DFT results

Formula, Symmetry, Case, Method, Remark, Result, experimental value
KCdCrF6, P-31c, -, r2SCAN+U, -, saturation magnetic polarisation Js 0.24 T, -
orthorhombic Nb3B4 (001) deposited on polar orthorhombic ZrO2 (100), -, -, r2SCAN+rVV10, -, shortest interatomic distance across the interface 2.01 angstrom; interface dipole potential -0.55 eV, -
Ti6Ga2As, P-62m, -, DFT (r2SCAN), -, ΔEf -0.62 eV per atom, -
monoclinic Sn4Se7, C2, -, G₀W₀@r2SCAN (with r2SCAN's spin-orbit coupling added), -, calculated G0W0+SOC direct band gap 1.18 eV; calculated energy of the minimum direct gap above Eg in G₀W₀ with SO coupling 0.20 eV, -
tetragonal Sn3Ru4Mg, I4/mmm, -, DFT (r2SCAN), -, nearest-neighbour bond length d(Ru–Sn) 2.69 angstrom; nearest-neighbour bond length d(Mg–Ru) 2.76 angstrom, -
double perovskite YBa2SbO6, -, hole-type charge carriers, r2SCAN with spin–orbit coupling, -, "S (600 K, doping 1e+18 cm⁻³) 816 uV/K; S (600 K, doping 1e+19 cm⁻³) 618 uV/K; S (600 K, doping 1e+20 cm⁻³) 419 uV/K; S (600 K, doping 1e+21 cm⁻³) 222 uV/K", -
monoclinic ordered Ta0.6875Nb0.3125, Pm, -, DFT (r2SCAN), -, nearest-neighbour Nb–Nb distance 2.85 angstrom; nearest-neighbour bond length d(Ta–Nb) 2.85 angstrom, -
tetragonal HfGaSe, P4/nmm, -, DFT (r2SCAN), -, "L* (CIELAB colour) 67; a* coordinate in CIELAB color space 6; b* 2; CIE 1976 a,b chroma 6", -
monoclinic Ir2La3Ge4, C2/m, -, DFT (r2SCAN), -, λ at the reflectance dip 600 nm; R_min at the reflectivity dip 41 %, -
orthorhombic PbZr3O, Cmcm, -, DFT (r2SCAN), -, "lowest principal value of ρe-ph at 300 K from the r2SCAN functional 107.42 uOhm cm; ρ_max/ρ_min over crystal directions in r2SCAN 2.13; phonon-limited resistivity at 77 K from the Ziman formula (r2SCAN) 22.73 uOhm cm; temperature coefficient of the phonon-limited resistivity at 300 K in r2SCAN 0.362 % per K; electron transport lifetime τtr at 300 K (Drude model, r2SCAN) 3.9 fs; r2SCAN plasma frequency 3.08 eV", -
RhGa contact to SiGe (110), -, -, r2SCAN with HSE06 band edges, this method failed its lab check, barrier height ΦBn 0.72 eV; barrier height ΦBp 0.31 eV, -
BaMgZr2O6, I-42m, -, HSE06+BSE, -, lowest direct exciton binding energy 0.734 eV; refractive index at 589 nm including excitonic effects 2.172, -
tetragonal CoCs2F4, I4/mmm, -, hybrid DFT (HSE06), -, magnitude of the largest Co magnetic moment within atomic spheres 2.63 Bohr magnetons, -
orthorhombic Cu3PS4, Pmn21, "Zn dopant on a Cu site (Zn_Cu), Wyck. 2a, frac. coords. 0 0.15 0", r2SCAN with HSE06 band edges, -, zero-phonon line for hole capture in charge state 0 1.69 eV; relaxation energy for hole capture in charge state 0 0.29 eV; mean phonon energy ħω for hole capture at q = 0 36 meV; lower bound on the Huang–Rhys factor S for hole capture in charge state 0 8.1; classical barrier height Eb for nonradiative h⁺ capture at q = 0 1.65 eV; PL peak position for radiative hole capture by the 0 charge state 1.39 eV, -
monoclinic ReN2, P21/c, -, DFT (r2SCAN), -, number of electrons in occupied 5d states per Re atom 4.7; DOS-weighted average of E − EF over occupied Re 5d states -4.06 eV; number of electrons in occupied 2p states per N atom 3.8; DOS-weighted average of E − EF over occupied N 2p states -5.16 eV, -
orthorhombic InSrRbTe3, Cmcm, -, r2SCAN+rVV10, -, VBM-referenced center of mass of the occupied Te 5s partial DOS -10.11 eV; number of electrons in occupied 5p states per Te atom 4.8; VBM-referenced center of mass of the occupied Te 5p partial DOS -1.48 eV, -
NbN (100)–single-layer GeS interface, -, -, r2SCAN+rVV10, the sheet didn't stay whole, interfacial spacing 2.61 angstrom; WF of the contact 3.21 eV; vacuum level shift on adding the 2D layer 0.643 eV, -
zincite (ZnO), -, Cl–Cu complex (Cl_O–Cu_Zn), hybrid DFT (HSE06), -, M_tot (q = +1) 1 Bohr magnetons; M_tot (q = 0) 0 Bohr magnetons, -
HfZr2P2, P4/mbm, -, DFT (r2SCAN), -, product of resistivity and electron mean free path along the least favourable axis 29.6 ×10⁻¹⁶ Ω m², -
triclinic Sn4Pt3PdS4, P-1, -, r2SCAN+rVV10, -, ρ_calc 9.13 g cm⁻³; E_compound − E_competing phases 14 meV/atom; cohesive energy 4.72 eV per atom, -
cubic Sc2Ni2O7, Fd-3m, Fe dopant on a Ni site (Fe_Ni), r2SCAN with HSE06 band edges, further charges may be stable, "zero-phonon line for hole capture in charge state 0 1.21 eV; relaxation energy for hole capture in charge state 0 0.15 eV; PL peak position for radiative hole capture by the 0 charge state 1.06 eV; PL FWHM (300 K, hole capture, initial charge 0) 0.21 eV", -
tetragonal Sn2Zn2Ba(100) slab, P4/nmm, "outermost layer Sn2Zn2Ba, subsurface Sn2Zn2Ba", DFT (r2SCAN), -, vertical relaxation of surface barium (negative towards the centre of the slab) -0.04 angstrom; vertical relaxation of surface zinc (negative towards the centre of the slab) -0.06 angstrom; vertical relaxation of surface tin (negative towards the centre of the slab) 0.05 angstrom, -
monoclinic PuY2Na3Se6, C2/m, -, r2SCAN+rVV10, -, ΔEf -1.92 eV per atom, -
orthorhombic Co2Sr2O5, Ima2, -, rev-vdW-DF2, -, local spin moment on Co 2.44 Bohr magnetons; local spin moment on O 0.35 Bohr magnetons, "ordered moment = 3.12 μB (for Co, give or take 0.13, the larger of two, on the octahedral site, at 10 K, by neutron diffraction, on a powder)"
monoclinic Al9Pd3Ba2, C2/c, -, DFT (r2SCAN), -, electric field gradient Vzz at Ba 2.40 ×10²¹ V/m²; EFG asymmetry parameter η at the Ba site 0.26; magnitude of e²qQ/h at the Ba site 13.7 MHz; highest zero-field quadrupole resonance frequency of the Ba nuclei 6.93 MHz, -
monoclinic Fr2SiSe4, C2/m, -, r2SCAN+rVV10, -, number of electrons in occupied 3p states per Si atom 2.3; number of electrons in occupied 4p states per Se atom 4.6; VBM-referenced center of mass of the occupied Se 4p partial DOS -1.81 eV, -
Pd5In6, C2/m, "neutral In vacancy (13-fold site), 33-atom cell, Pd-rich", DFT (LDA), doubtful: it includes the strain energy of another functional's geometry, formation energy 0.90 eV, -
δ-GeS2, -, "Cl dopant on a S site (Cl_S), Wyckoff position 16d at (0, 0.25, 0.01)", hybrid DFT (HSE06), -, E(0/+) - E_VBM 2.06 eV; E_CBM - E(0/+) 1.30 eV; E(−/0) - E_VBM 2.17 eV; E_CBM - E(−/0) 1.18 eV, -
MnTiN2, Pnma, -, DFT (r2SCAN), -, magnitude of e²qQ/h at the Ti site 10.8 MHz; highest zero-field quadrupole resonance frequency of the Ti nuclei 2.13 MHz, -
Hf0.79Si0.21OxNy glass (N/(N+O) = 0.14), -, -, r2SCAN+rVV10, a learned potential made the glass, volumetric mass density 8.218 g cm⁻³; E-modulus 139.908 GPa; cation coordination number (mean) 5.745; mean bond length ⟨d⟩ 2.045 angstrom; formation energy per atom (E_form) -3.257 eV per atom, -
rhombohedral CsF3, R-3m, -, DFT (r2SCAN), -, G 9 GPa; E-modulus 24 GPa, -
monoclinic C10H10CdCl2N2, P21/c, -, r2SCAN+rVV10, -, me* 5.00 mₑ, -